DFT results

## η-carbide Co$_{6}$W$_{6}$C
DFT-r2SCAN results
mean linear CTE at 300 K: 7.4 ppm/K
mean α$_{L}$ (300–1000 K): 7.9 ppm/K
coefficient of thermal expansion at 300 K in the full quasiharmonic approximation: 7.7 ppm/K
mode-averaged Grüneisen parameter ⟨γ⟩ at T = 300 K: 2.08
rate of pressure rise with temperature at constant volume at 300 K: 6.4 MPa/K
ΔV$_{ZP}$/V$_{static}$: 0.35 % of volume

## V$_{4}$SrO$_{9}$ (P4/n, No. 85)
r2SCAN+U results
mean linear CTE at 300 K: 12.8 ppm/K
coefficient of thermal expansion at 300 K in the full quasiharmonic approximation: 12.8 ppm/K
mode-averaged Grüneisen parameter ⟨γ⟩ at T = 300 K: 0.59
rate of pressure rise with temperature at constant volume at 300 K: 1.3 MPa/K
ΔV$_{ZP}$/V$_{static}$: 0.77 % of volume
mean atomic volume V$_{at}$ (T = 300 K): 13.48 A^3/atom
experimental value: volume = 13.19 Å³/atom (diffraction)

## RuCo$_{3}$ (P-6m2, No. 187)
DFT-r2SCAN results
mean linear CTE at 300 K: 13.9 ppm/K
coefficient of thermal expansion at 300 K in the full quasiharmonic approximation: 15.4 ppm/K
electronic part of the thermal expansion: 0.2 ppm/K
mode-averaged Grüneisen parameter ⟨γ⟩ at T = 300 K: 2.85
rate of pressure rise with temperature at constant volume at 300 K: 9.7 MPa/K
ΔV$_{ZP}$/V$_{static}$: 0.56 % of volume

## YAB (YAl3(BO3)4) (R32)
DFT-r2SCAN results
mean linear CTE at 300 K: 4.3 ppm/K
mean α$_{L}$ (300–1000 K): 5.9 ppm/K
coefficient of thermal expansion at 300 K in the full quasiharmonic approximation: 4.3 ppm/K
mode-averaged Grüneisen parameter ⟨γ⟩ at T = 300 K: 0.91
rate of pressure rise with temperature at constant volume at 300 K: 2.4 MPa/K
ΔV$_{ZP}$/V$_{static}$: 0.86 % of volume
experimental value: linear thermal expansion coefficient = 3.88 10⁻⁶/K (single crystal, along a)

## beta-K2SO4-type Ba$_{2}$SiO$_{4}$
DFT-r2SCAN results
mean linear CTE at 300 K: 15.1 ppm/K
mode-averaged Grüneisen parameter ⟨γ⟩ at T = 300 K: 1.76
rate of pressure rise with temperature at constant volume at 300 K: 3.5 MPa/K
ΔV$_{ZP}$/V$_{static}$: 0.66 % of volume
mean atomic volume V$_{at}$ (T = 300 K): 16.26 A^3/atom
crystal density (300 K): 5.35 g/cm^3
experimental value: volume = 15.84 Å³/atom (diffraction), density = 5.48 g/cm³ (Eu2+-activated phosphor)

## GaZr$_{2}$ (I4/mcm, No. 140)
DFT-r2SCAN results
mean linear CTE at 300 K: 9.2 ppm/K
mean α$_{L}$ (300–1000 K): 9.8 ppm/K
coefficient of thermal expansion at 300 K in the full quasiharmonic approximation: 9.6 ppm/K
electronic part of the thermal expansion: 0.3 ppm/K
mode-averaged Grüneisen parameter ⟨γ⟩ at T = 300 K: 1.53
rate of pressure rise with temperature at constant volume at 300 K: 3.0 MPa/K

## Al$_{6}$Hf$_{6}$N (Fd-3m, No. 227)
DFT-r2SCAN results
mean linear CTE at 300 K: 7.8 ppm/K
mean α$_{L}$ (300–1000 K): 8.4 ppm/K
coefficient of thermal expansion at 300 K in the full quasiharmonic approximation: 8.1 ppm/K
mode-averaged Grüneisen parameter ⟨γ⟩ at T = 300 K: 1.44
rate of pressure rise with temperature at constant volume at 300 K: 3.1 MPa/K
ΔV$_{ZP}$/V$_{static}$: 0.43 % of volume

## AgAlTe2 (I-42d)
r2SCAN+rVV10 results
mean linear CTE at 300 K: 6.6 ppm/K
mean α$_{L}$ (300–1000 K): 7.1 ppm/K
coefficient of thermal expansion at 300 K in the full quasiharmonic approximation: 7.0 ppm/K
mode-averaged Grüneisen parameter ⟨γ⟩ at T = 300 K: 0.76
rate of pressure rise with temperature at constant volume at 300 K: 0.98 MPa/K
ΔV$_{ZP}$/V$_{static}$: 0.37 % of volume

## NdAg2In (Fm-3m)
DFT-r2SCAN results
mean linear CTE at 300 K: 18.1 ppm/K
coefficient of thermal expansion at 300 K in the full quasiharmonic approximation: 21.0 ppm/K
electronic part of the thermal expansion: 0.1 ppm/K
mode-averaged Grüneisen parameter ⟨γ⟩ at T = 300 K: 2.28
rate of pressure rise with temperature at constant volume at 300 K: 4.2 MPa/K
ΔV$_{ZP}$/V$_{static}$: 0.34 % of volume

## monoclinic AlGaO$_{3}$ (C2/m, No. 12)
DFT-r2SCAN results
mean linear CTE at 300 K: 4.6 ppm/K
mean α$_{L}$ (300–1000 K): 6.4 ppm/K
coefficient of thermal expansion at 300 K in the full quasiharmonic approximation: 4.7 ppm/K
mode-averaged Grüneisen parameter ⟨γ⟩ at T = 300 K: 0.91
rate of pressure rise with temperature at constant volume at 300 K: 2.6 MPa/K
ΔV$_{ZP}$/V$_{static}$: 0.80 % of volume

## PdY$_{2}$BaO$_{5}$ (P4/mbm, No. 127)
DFT-r2SCAN results
mean linear CTE at 300 K: 11.9 ppm/K
mean α$_{L}$ (300–1000 K): 13.1 ppm/K
coefficient of thermal expansion at 300 K in the full quasiharmonic approximation: 12.9 ppm/K
mode-averaged Grüneisen parameter ⟨γ⟩ at T = 300 K: 2.06
rate of pressure rise with temperature at constant volume at 300 K: 5.1 MPa/K
ΔV$_{ZP}$/V$_{static}$: 0.70 % of volume

## Nb$_{6}$Mg$_{3}$O$_{11}$ (P-3m1, No. 164)
DFT-r2SCAN results
mean linear CTE at 300 K: 5.3 ppm/K
mean α$_{L}$ (300–1000 K): 6.6 ppm/K
coefficient of thermal expansion at 300 K in the full quasiharmonic approximation: 5.4 ppm/K
mode-averaged Grüneisen parameter ⟨γ⟩ at T = 300 K: 1.14
rate of pressure rise with temperature at constant volume at 300 K: 3.0 MPa/K
ΔV$_{ZP}$/V$_{static}$: 0.66 % of volume